First-principles data

[MACE-MPA-0 (machine-learned potential)] MoRuNiAl (P4mm, No. 99): volume = 13.5 Å³ per atom
[GGA-PBE] Ga2AlNAs2 (I-4m2), -1% biaxial strain in the (001) plane: energy relative to the unstrained cell = 1.722 meV/atom, mean in-plane stress, positive in tension = -1.388 GPa
[LDA+SOC] shandite-type Ni3Sn2S2 (R-3m, No. 166), -2.4% axial strain in the [0001] direction: computed band gap = 0.00 eV; vs expt.: unstrained Ni3Sn2S2 (R-3m): band gap 0 eV (metallic, no gap)
[HSE06@PBE] K5AgSe3 (P-62m, No. 189), (0001) biaxial strain, ε = -0.75%: computed band gap = 1.93 eV
[r2SCAN, for the best-conducting or the mean polarisation] CaPdPb (P-62m) (remark: above a zero of ε1 at 0.90 eV that is too damped to count): energy of the lowest plasmon for the best-conducting or the mean polarisation = 10.29 eV
[r2SCAN+rVV10] Li3Tl3Br10 (P-1, No. 2): density = 5.34 g/cm³, energy above competing phases = 21 meV/atom, cohesive energy = 2.71 eV/atom
[r²SCAN] cobaltite (CoAsS): density = 6.41 g/cm³, energy above competing phases = 6 meV/atom, cohesive energy = 3.99 eV/atom; vs expt.: density 6.1 g/cm³ (cobaltite, average for natural mineral samples)
[r²SCAN] Re2O5(OH) (Amm2, No. 38): computed band gap = 0.00 eV
[MACE-MPA-0 (machine-learned potential)] NbV (Cmmm, No. 65), +0.75% shear deformation between [100] and [001]: energy relative to the unstrained cell = 0.013 meV/atom, shear stress = 0.035 GPa
[G0W0 with the Bethe-Salpeter equation (from r2SCAN)] tetragonal KN3: computed optical gap by G0W0 and the Bethe-Salpeter equation = 4.81 eV, energy of the lowest direct exciton by G0W0 and the Bethe-Salpeter equation = 4.81 eV, computed binding energy of the exciton that the optical gap counts = 3.02 eV
[GLLB-SC] ZnGeN2 (R-3m, No. 166): electron effective mass = 0.34 electron masses
[r²SCAN] Ba2CdP2 (Cmc21, No. 36): volume = 30.8 Å³ per atom
[r²SCAN] RbAlTiO4 (P21, No. 4): volume = 18.5 Å³ per atom
[r²SCAN] SrHg2F4 (R-3m): volume = 18.7 Å³ per atom
[GGA-PBE] ordered Ge0.375Si0.625 (P3m1, No. 156): formation energy = 0.03 eV per atom
[GGA-PBEsol] kotulskite (PdTe) (P63/mmc): resistivity times mean free path, ρλ (in the basal plane) = 11.55 10⁻¹⁶ Ω m², resistivity times mean free path, ρλ (along c) = 6.858 10⁻¹⁶ Ω m²
[r²SCAN] La2CoSnO6 (Fm-3m), at 10 GPa: density of states within about 0.2 eV of the Fermi level = 0.574 states/eV per atom, spin polarisation near the Fermi level = -82.82 %, largest spin moment on one atom = 2.412 μB
[GGA-PBEsol] C54 TiGe2 (Fddd), (001) surface, 10.9 Å film: work function = 4.13 eV
[VASP (HSE06 on PBE+U geometries)] Al10Ga26N36 doped with carbon: level above the valence edge = 1.162 eV, luminescence energy = 2.24 eV, radiative electron capture coefficient = 0.386 10⁻¹³ cm³/s
[GGA-PBEsol] AlB2-type VB2 (P6/mmm, No. 191), +0.75% axial strain in the [11-20] direction: mean transverse strain = -0.134 %
[GGA-PBE] V3Ir5 (Cmmm, No. 65): bulk modulus = 292 GPa
[PBE+D3(BJ)] berndtite (SnS2) (P-3m1, No. 164), (0001) biaxial strain, ε = -1.6%: strain normal to the (0001) plane = 1.339 %
[GGA-PBE] Mg2CuAlGe2 (P-4m2): bulk modulus = 68 GPa
[r2SCAN+rVV10] Na6LiP5O16 (Cc, No. 9): density = 2.45 g/cm³, cohesive energy = 4.98 eV/atom
[PBE+D3(BJ)] beta-MgCl2 (P-3m1), sheet, 2 layers: cleavage energy = 0.21 J/m²
[HSE06@PBE] perovskite KZnF3 (Pm-3m): computed smallest direct gap = 7.829 eV
[GGA-PBEsol] cubic AlP: mean electronic relative permittivity = 8.334, long-wavelength refractive index (mean over directions) = 2.887, birefringence (extraordinary less ordinary index) = 0.000; vs expt.: electronic permittivity 7.5 (zinc-blende), refractive index 3 (zincblende, 298 K)
[r²SCAN] Na5CuOTe2 (P4mm, No. 99): electronic permittivity = 3.78, lowest optical vibration = 40 cm⁻¹, highest vibration at Γ, with the longitudinal shift = 712 cm⁻¹, frequency of Na in step with its own copies = 160 cm⁻¹
[HSE06@PBE] zincblende BeO: computed band gap = 8.74 eV; vs expt.: BeO (P63mc): band gap 10.59 eV (ground-state structure, not zinc-blende)
[GGA-PBEsol] D019 Ti3Ga (P63/mmc): formation energy = -0.36 eV per atom
[HSEsol] Rb2AuAs (Cmcm, No. 63): computed least direct gap = 1.47 eV, density = 5.74 g/cm³, energy above competing phases = -46 meV/atom
[r²SCAN] Er5Ga3 (P63/mcm, No. 193): volume = 25.1 Å³ per atom; vs expt.: volume 24.96 Å³/atom (diffraction)